When Rb2BiF5 [Pnma] is calculated with r2SCAN, the formation energy per atom is -2.83 eV per atom.

When conduction electrons in BaSrF4 [I4_1/amd] is calculated with HSE06 + spin-orbit coupling, the thermopower at 300 K for a doping level of 1e+18 cm⁻³ is -406 μV K⁻¹, the thermopower at 300 K for a doping level of 1e+19 cm⁻³ is -215 μV K⁻¹ and the thermopower at 300 K for a doping level of 1e+20 cm⁻³ is -69 μV K⁻¹.

When Ba3Rh4Cu2 [C2/m] is calculated with r2SCAN, the single-crystal elastic constant C11 is 100 GPa, the single-crystal elastic constant C12 is 31.4 GPa, the single-crystal elastic constant C13 is 44.7 GPa, the single-crystal elastic constant C22 is 138 GPa, the single-crystal elastic constant C23 is 55.5 GPa and the single-crystal elastic constant C33 is 123 GPa.

When BaPdGe2 [R-3m] is calculated with r2SCAN, the electronic density of states at the Fermi level N(E_F) is 0.34 per eV per atom.

We ran r2SCAN+rVV10 on calcium subnitride (Ca2N) [R-3m] and found that its unscreened plasma energy of the conduction electrons is 2.82 eV, its minimum Drude plasma frequency over polarization directions is 0.90 eV, its first (lowest) plasmon energy is 1.45 eV, its interband absorption edge is 1.93 eV, its above-plasmon transparency window width is 0.48 eV and its solar absorptance of an opaque sample is 67 %. Experimentally, Ca2N (R-3m) has a plasma energy of 2.78 eV (Drude-Lorentz fit to reflectivity).

When Ta18Pt2AlSb3 [P-3] is calculated with r2SCAN+rVV10, the formation energy per atom is -0.23 eV per atom.

We ran r2SCAN on Pt2NiGe [I4/mcm] and found that its size of the spin moment per nickel atom with spin-orbit interaction included is 0.44 μB.

We ran PET-OMAD-S (machine-learned potential) on MgCd3S2Se2 [R-3m] and found that its lowest ω_opt(Γ) (< 0 if imaginary) is 52.31 cm⁻¹.

We ran r2SCAN shifted to the HSE06 gap on Ca2La2MgTi3O12 [P1] and found that its refractive index at 589 nm in a direction 38° from the b axis is 2.21, its refractive index (589 nm, nearly ⊥ bc plane) is 2.23 and its refractive index n for 589 nm light polarised at 38° to the c axis is 2.24.

When Sc2ZrGaC [P4/mmm] is calculated with r2SCAN, the Re(ε) at 633 nm is 17 and the imaginary part of the relative permittivity at 633 nm is 20.

When chalcopyrite CuBSe2 [I-42d] is calculated with PBEsol, the atomic volume is 16.6 Å^3/atom.

When barium tin oxide (BaSnO3) [R-3] is calculated with HSE06, the calculated band gap is 4.48 eV. When BaSnO3 (cubic perovskite, Pm-3m) is measured, the band gap is 2.95 eV (single crystal, optical transmission).

When Au3Cu [I4/mmm] is calculated with PET-OMAD-S (machine-learned potential), the lowest ω_opt(Γ) (< 0 if imaginary) is 79.41 cm⁻¹.

We ran PBEsol on Zr2CoIr3In2 [C222] (+3% biaxial strain in the (010) plane, other dimensions held) and found that its electronic density of states near the Fermi level (within about 0.2 eV) is 0.389 states/eV per atom, its E(ε) − E(0) is 36.73 meV per atom and its avg. in-plane stress (+ = tension) is 11.03 GPa.

When neutral antisite Ni on the La sublattice in La2NiGeO6 [C2/m] (30-atom supercell) is calculated with r2SCANh (remark: not the ground state), the calculated largest E_g near the Fermi energy is 1.637 eV, the calculated HOMO-LUMO gap is 1.637 eV, the total spin magnetic moment of the cell is 7 μB and the largest on-site spin moment is 1.716 μB.

We ran r2SCAN on AgZnAl6 [Amm2] and found that its first-neighbor distance r(Zn–Al) is 2.76 Å, its distance between nearest aluminum atoms is 2.79 Å and its first-neighbor distance r(Ag–Al) is 2.80 Å.

When Pt6CuIn [P4/mmm] is calculated with r2SCAN, the interband part of Im ε(ω) at a photon energy of 0.5 eV is 73, the interband part of Im ε(ω) at a photon energy of 0.75 eV is 58, the interband part of Im ε(ω) at a photon energy of 1 eV is 43, the interband part of Im ε(ω) at a photon energy of 1.25 eV is 35, the interband part of Im ε(ω) at a photon energy of 1.5 eV is 28 and the interband part of Im ε(ω) at a photon energy of 2 eV is 22.

We ran PBEsol+DMFT on Mn2MoN [P-6m2] and found that its largest persistent d-electron local moment in the paramagnet is 1.044 μB, its highest instantaneous on-site magnetic moment of the d electrons is 2.305 μB and its effective mass enhancement is 2.130.

When Ag(111) bonded to C-terminated W2C(110) is calculated with r2SCAN+rVV10, the ideal work of separation (W_sep) is 2.03 J/m2, the work of adhesion (capped at twice the metal surface energy) is 2.03 J/m2, the equilibrium contact angle is 50.3 ° and the interfacial distance is 2.11 Å.

We ran r2SCAN+U on O3-sodium chromium oxide (temperature: 600 K) and found that its median phonon group velocity (heat-carrying modes, κ_max direction) is 3.2 km/s and its median lifetime of phonons carrying heat along the best-conducting direction is 2.2 ps.

When Y10In3Bi3 [P-62m] is calculated with r2SCAN, the electronic density of states at the Fermi level N(E_F) is 0.42 per eV per atom.

We ran r2SCAN+U on Pb4MnSb3O13 [Cm] and found that its size of the spin moment per manganese atom with spin-orbit interaction included is 3.41 μB.

When CuAgIrBr6 [R3] is calculated with LDA (remark: doubtful: the smearing may have much effect on the result), the spin polarization near the Fermi level is -18.66 % and the largest on-site spin moment is 0.195 μB.

We ran r2SCAN+U on cubic spinel monocalcium ferrite and found that its electric field gradient (EFG) V_zz at oxygen nuclei is -4.31 ×10²¹ V/m², its electric field gradient asymmetry η at the oxygen nucleus is 0.10, its absolute value of the nuclear quadrupole coupling constant of oxygen is 2.67 MHz and its frequency of the uppermost O NQR line is 0.799 MHz.

We ran EAM (force field) on FeNi6 [R-3m] and found that its atomic volume is 11.0 Å^3/atom.

When AgAuCu4 [C2/m] (-1.5% [010] uniaxial strain) is calculated with PBEsol, the atomic volume is 13.4 Å^3/atom.

We ran HSE06 on Fe5O7 [Cm] and found that its calculated direct band gap is 1.34 eV.

When Sr3SnS4 [I4/mmm] is calculated with r2SCAN+rVV10, the avg. Bader charge (Sr) is 1.52 e, the avg. Bader charge (Sn) is 1.01 e and the avg. Bader charge (S) is -1.39 e.

When cuprous selenide (Cu2Se) [C2/m] is calculated with r2SCAN+rVV10, the single-crystal elastic constant C11 is 146 GPa, the single-crystal elastic constant C12 is 75.1 GPa, the single-crystal elastic constant C13 is 22.5 GPa, the single-crystal elastic constant C22 is 113 GPa, the single-crystal elastic constant C23 is 20.2 GPa and the single-crystal elastic constant C33 is 44.2 GPa.

When Na3NbO8 [I-42m] is calculated with vdW-DF3-opt2 (remark: doubtful), the reciprocal of the direction-averaged inverse hole effective mass is 4.913 m_0.

When Si substituting for Ge in Ca2GeS4 [Ama2] (1 in 4) is calculated with r2SCAN+D3(BJ)-ATM, the calculated largest E_g near the Fermi energy is 2.978 eV and the calculated HOMO-LUMO gap is 2.978 eV.

We ran r2SCAN on Na2YIO6 [P2_1/c] and found that its electron effective mass perpendicular to the ab plane is 0.69 m_0, its b-axis electron effective mass is 0.75 m_0 and its electron effective mass m_e* along the a direction is 0.83 m_0.